DFT results

Calculations on B8MnRe (P2/m, No. 10) with PET-OMat-S (machine-learned potential) yield a Hill shear modulus of 199.4 GPa, an isotropic Young's modulus in the Voigt–Reuss–Hill (VRH) scheme of 476.9 GPa, a Voigt-Reuss-Hill Poisson ratio ν_VRH of 0.196, a polycrystalline P-wave velocity of 8.698 km/s, a polycrystalline transverse sound velocity of 5.350 km/s and a Debye temperature from elastic constants of 886.0 K.
Calculations on Rh3Sc (I4/mmm, No. 139) with DFT-r2SCAN yield a real part of the relative permittivity at 633 nm of -7.6 and an optical dielectric constant (imaginary part, 633 nm) of 28.
With DFT-r2SCAN, we obtain for DyP5 (P2_1/m, No. 11) (remark: 4f levels left out) a formation energy relative to the convex hull of 0.0 meV per atom and a volumetric mass density of 4.32 g/cc.
Calculations on the sulfur self-interstitial in olivine-type Ca2S4Si with r²SCAN with HSE06 band edges yield an unpaired-electron count n_unp at a net charge of +2 of 0.00, an unpaired-electron count n_unp at a net charge of +1 of 1, an unpaired-electron count n_unp at a net charge of 0 of 0.00 and an unpaired-electron count n_unp at a net charge of -2 of 0.00.
With DFT-r2SCAN, we obtain for Li2W2O7 (P-1) a static dielectric constant ε0 of 9. Experimentally, it has a static permittivity of 12.2 (polycrystal, 94.1% dense, microwave measurement at 9.8 GHz).
With DFT-PBEsol, we obtain for MgSc2Se6Si (R-3, No. 148) a Debye temperature from elastic constants of 282.5 K.
With DFT-r2SCAN, we obtain for substitutional manganese on the iron site in Cu4FeS4 (I-42m, No. 121) (substitution level 1/4) an a of 5.338 Å, a c lattice constant of 10.54 Å, an average nearest-neighbor distance at the 4-coordinate dopant site of 2.305 Å and a lattice volume change on a per-atom basis of 0.272 %.
Calculations on the (010) surface of LaRhSi2 (P21/m) (8.2 Å film) with r²SCAN+SOC yield a WF of 3.6 eV.
With DFT-r2SCAN, we obtain for Al2CO (R-3m, No. 166) (at T = 300 K) an ω at 50% κph accumulation of 181 cm⁻¹ and an ω at 90% κph accumulation of 378 cm⁻¹.
Calculations on Mn6Nb5Ti (Immm, No. 71) with DFT-r2SCAN yield a bare Drude plasma energy of 4.99 eV, a lowest principal unscreened plasma frequency of 4.73 eV, a lowest-energy plasmon of 11.09 eV, a total solar absorptance of an opaque surface of 40 %, a visible light transmission (VLT) through a 10 nm film of 8 % and a hyperbolic spectral bandwidth Δ(ħω) of 0.00 eV.
With DFT-r2SCAN, we obtain for AuPdTa6 (Pm-3, No. 200) an average volume of tantalum atoms by Bader partitioning of 16.3 Å^3, an average volume of palladium atoms by Bader partitioning of 19.9 Å^3 and an average volume of gold atoms by Bader partitioning of 22.1 Å^3.
Calculations on the (001) As2O9Zr2 surface (C2/m, No. 12) (terminated by ZrO3 over OAs) with DFT-r2SCAN yield a surface energy σ of 0.8 J/m^2.